First-principles data

Compound, Symmetry, System, Functional, Volume [Å³ per atom], experiment
zinc-blende BP, F-43m, -, r²SCAN, 11.7, volume = 11.77 Å³/atom (diffraction)
Co5Ga2C, Cmmm, -, r²SCAN, 10.9, -
Zr3NiIrPdAl3, P-6, -, LDA, 16.3, -
In2F3, #12, under biaxial strain of +1.5% in the (001) plane, r²SCAN, 18.3, -